DFT results

[r2SCAN meta-GGA] TmNa3Si2O7 in P63: V/N = 13.2 Å^3/atom
[r2SCAN meta-GGA] CuRhLa4 in P21/m: V/N = 29.8 Å^3/atom
[DFT (PBEsol)] CoOs2Ge in F-43m: V/N = 13.4 Å^3/atom
[PET-MAD-S 1.6 (machine-learned potential)] InP in Cmc21: V/N = 25.7 Å^3/atom; vs lab value: InP (F-43m): volume 25.03 Å³/atom (diffraction)
[r²SCAN+rVV10] C14H12ClN3OS in P-1: V/N = 10.0 Å^3/atom
[r2SCAN meta-GGA] La3Ni2Si4 in C2/m: V/N = 20.3 Å^3/atom
[r2SCAN meta-GGA] Ca2Cu3Si in P63/mmc: V/N = 17.0 Å^3/atom
[r2SCAN meta-GGA] SnAuSrF7 in P1: V/N = 16.3 Å^3/atom